The ionization potential of iodine is 10.45 eV.

The ionization potential of oxygen is 13.62 eV.